DFT results

At the r²SCAN+rVV10 level, C$_{12}$H$_{14}$N$_4$O$_3$ (P$\bar{1}$) shows a bulk elastic modulus of 12 GPa.
At the r²SCAN level, Nb$_6$IrSi (Pmna) shows a bulk elastic modulus of 210 GPa.
At the r²SCAN level, La$_6$RuIr$_2$Au (R3) shows a bulk elastic modulus of 44 GPa.
At the r²SCAN+U+rVV10 level, Mo$_9$O$_{23}$F$_8$ (P1) shows a bulk elastic modulus of 25 GPa.
According to GGA-PBEsol, Co2AlGa2 (P-3m1) (on the lattice of Co2AlSi2) has a bulk elastic modulus of 232 GPa.
At the r²SCAN level, LaAg$_5$ (P6/mmm) shows a bulk elastic modulus of 84 GPa.
At the GFN1-xTB (tight binding) level, Ga$_4$AlN$_5$ (R3m) shows a bulk elastic modulus of 98 GPa.
According to r²SCAN, C14 Laves phase TiFe$_2$ (P6$_3$/mmc) has a bulk elastic modulus of 146 GPa. Experiment gives TiFe2 (P63/mmc) a bulk modulus of 193 GPa (powder, energy-dispersive XRD in diamond anvil cell).